{"formula": "sodium orthotantalate", "sg": "C2/c", "xc": "DFT-HSE06", "calculated min. direct gap [eV]": 6.42}
{"formula": "TiAlN2", "sg": "P4/mmm", "xc": "PET-OMAD-S (machine-learned potential)", "remark": "without LO-TO splitting", "highest-frequency Γ mode without LO–TO splitting [cm^-1]": 602}
{"formula": "AuCu3-type ScPd₃", "xc": "DFT (LDA)", "volume [Å³ per atom]": 14.9, "measured": "volume 15.63 Å³/atom (diffraction)"}
{"formula": "PdTeS", "sg": "Pc", "xc": "r2SCAN+rVV10", "ρ [g/cm³]": 6.39, "formation energy ΔE_cp relative to the most competing phases [meV/atom]": 51, "atomization energy per atom [eV atom⁻¹]": 3.64}
{"formula": "CdPt", "sg": "P6̄m2", "xc": "DFT-PBEsol", "Debye temperature Θ_D from the average sound velocity [K]": 241.0}
{"formula": "NaFeZr2F11", "sg": "C2/m", "xc": "r2SCAN+U", "calculated band-gap energy [eV]": 3.10}
{"formula": "Li₆GeSi₂O₉", "sg": "Cmc2₁", "xc": "DFT-r2SCAN", "formation energy [eV atom⁻¹]": -2.53}
{"formula": "ScN", "sg": "Fm-3m", "case": "on the lattice of LuN", "xc": "DFT-PBEsol", "remark": "doubtful: the gap is so narrow that the bands may be crossed or inverted", "calculated min. direct gap [eV]": 1.012, "measured": "unstrained ScN (rock-salt, Fm-3m): smallest direct gap 2.1 eV"}
{"formula": "Na₂TiBr₆", "sg": "R3", "xc": "r2SCAN+rVV10", "magnetic moment per atom [μB/atom]": 0.00}
{"formula": "Pb₂BiO₆", "sg": "P4₂/mnm", "xc": "DFT-r2SCAN", "ρ [g/cm³]": 9.14, "formation energy ΔE_cp relative to the most competing phases [meV/atom]": 16, "atomization energy per atom [eV atom⁻¹]": 3.77, "electronic density of states at the Fermi level N(E_F) [per eV per atom]": 0.19}
{"formula": "AcCuMgS3", "sg": "Cmcm", "xc": "HSEsol", "volume [Å³ per atom]": 19.6}
{"formula": "Mg2TiNiH4", "sg": "P4/mmm", "case": "wavelength: 1064, thickness: 10", "xc": "DFT-PBEsol", "lowest plasma energy ħω_p over all polarisations [eV]": 2.82, "power reflection coefficient at 1064 nm [%]": 72, "localized surface plasmon resonance quality factor −ε_1/ε_2 at 1064 nm": 0.56, "L*": 74, "CIELAB a*": 6, "CIE b*": -4}
{"formula": "WMoTe₄", "sg": "Pmma", "xc": "r2SCAN+rVV10", "magnetic moment per atom [μB/atom]": 0.00}
{"formula": "nantokite (copper(I) chloride)", "xc": "PET-OMat-S (machine-learned potential)", "volume [Å³ per atom]": 19.7, "measured": "volume 19.90 Å³/atom (diffraction)"}
{"formula": "GaAl₂As₃", "sg": "I4̄m2", "xc": "DFT-PBEsol", "cell length a [Å]": 4.026, "unit-cell parameter c [Å]": 17.02, "ρ [g/cm³]": 4.195, "mean nearest-neighbor separation [Å]": 2.461}
{"formula": "BaLaCuFeO₅", "sg": "Pmm2", "xc": "r2SCAN+U", "ρ [g/cm³]": 6.54, "formation energy ΔE_cp relative to the most competing phases [meV/atom]": 29}
{"formula": "H|Si1Ge1|H with 15×10¹² holes per cm²", "xc": "DFT-r2SCAN", "V_gate [V]": -1.38, "SiO₂-equivalent thickness of the total gate capacitance [nm]": 1.78}
{"formula": "1T-hafnium disulfide", "sg": "P3̄m1", "case": "two-dimensional crystal, 1L", "xc": "PBE+D3(BJ)", "electron effective mass [m₀]": 0.42}
{"formula": "LaAuSn", "sg": "P6₃mc", "xc": "DFT-PBEsol", "ρ [g/cm³]": 9.965, "mean nearest-neighbor separation [Å]": 2.921, "cell length a [Å]": 4.752, "unit-cell parameter c [Å]": 7.747, "average distance from the La site to its 14 nearest neighbors [Å]": 3.442, "measured": "a = 4.738, c = 7.863 Å (LiGaGe-type hexagonal, single crystal, 296 K, single-crystal XRD)"}
{"formula": "YPtP", "sg": "F4̄3m", "xc": "PET-OMAD-S (machine-learned potential)", "remark": "without LO-TO splitting", "highest-frequency Γ mode without LO–TO splitting [cm^-1]": 224}
{"formula": "ZnGa2GeO6", "sg": "R3", "xc": "DFT-HSE06", "calculated min. direct gap [eV]": 4.34, "ρ [g/cm³]": 6.43, "formation energy ΔE_cp relative to the most competing phases [meV/atom]": 66}
{"formula": "ScGa₃P₄", "sg": "P4̄3m", "xc": "DFT-HSE06", "calculated min. direct gap [eV]": 2.19, "ρ [g/cm³]": 3.58, "formation energy ΔE_cp relative to the most competing phases [meV/atom]": 220}
{"formula": "α-GeTe", "sg": "R3m", "case": "-1% biaxial strain in the (0001) plane", "xc": "DFT-PBEsol", "c33 [GPa]": 56.89, "c44 [GPa]": 46.41, "E_strain [meV/atom]": 1.724, "average in-plane normal stress (+ tensile, − compressive) [GPa]": -1.053, "VRH Poisson's ratio": 0.194, "aggregate compressional wave velocity V_P [km/s]": 3.805, "measured": "unstrained GeTe (R3m): Poisson's ratio 0.27 (resonant ultrasound spectroscopy at room temperature); unstrained GeTe (rhombohedral, R3m): longitudinal speed of sound 3.384 km/s (ceramic, 300 K, ultrasonic flaw detector)"}
{"formula": "tetragonal PbTiO3", "sg": "P4mm", "case": "at 20 GPa", "xc": "DFT-HSE06", "calculated min. direct gap [eV]": 2.610}